r²SCAN+rVV10 gives SiC3H9Cl (#11) a splitting of the top two valence bands of 0.00 eV.
r²SCAN+rVV10 predicts that AgSnTe2 (#166) has an ε_2^inter(3 eV) of 35 and an ε_2^inter(5 eV) of 3.7.
r2SCAN meta-GGA gives ordered In0.5Al0.5S (#122) an electron band mass of 0.41 mₑ.
r²SCAN+rVV10 predicts that amorphous B42Si29H16N13 at 2.162 g/cm³ (remark: a learned potential made the glass; this method failed its lab check; its conductivities tend to be low) has a thermal conductivity (Allen-Feldman, 600 K) of 0.880 W/(m K).
r2SCAN meta-GGA predicts that AuLi2Sn (#216) has an average volume per atom of 17.0 A^3/atom. In the lab, it shows a volume of 16.68 Å³/atom (diffraction).
r²SCAN+rVV10 gives BiGaS3 (#40) (remark: without LO-TO splitting) a top zone-centre optical mode of 376 1/cm.
r2SCAN meta-GGA gives F3OOs (#19) a ΔE_f of -1.75 eV atom⁻¹.
PET-MAD-S 1.6 (machine-learned potential) gives Au4BiIn4Sb (#164) (1/1 SL) a VRH shear modulus G of 10.35 GPa, a VRH-averaged elastic modulus E of 29.52 GPa, an elastic stiffness coefficient c11 of 80.73 GPa, an elastic stiffness coefficient c12 of 61.98 GPa, an elastic stiffness coefficient c13 of 59.29 GPa and an elastic stiffness coefficient c33 of 78.39 GPa.
r²SCAN+rVV10 gives Cs5F3H2 (#12) a minimum Cs–F interatomic distance of 2.83 Å and a minimum Cs–H interatomic distance of 3.27 Å.
r2SCAN meta-GGA predicts that Au8Cu3Pd8 (#2) has an average QTAIM charge of Pd of 0.00 e, an average QTAIM charge of Cu of 0.37 e and an average QTAIM charge of Au of -0.14 e.
r2SCAN meta-GGA gives LaTmS3 (Pnma) an average QTAIM charge of La of 1.94 e, an average QTAIM charge of Tm of 1.98 e and an average QTAIM charge of S of -1.31 e.
SOGGA gives ordered Hg0.2Cd0.8S0.2Te0.8 (#160) an average volume per atom of 31.9 A^3/atom.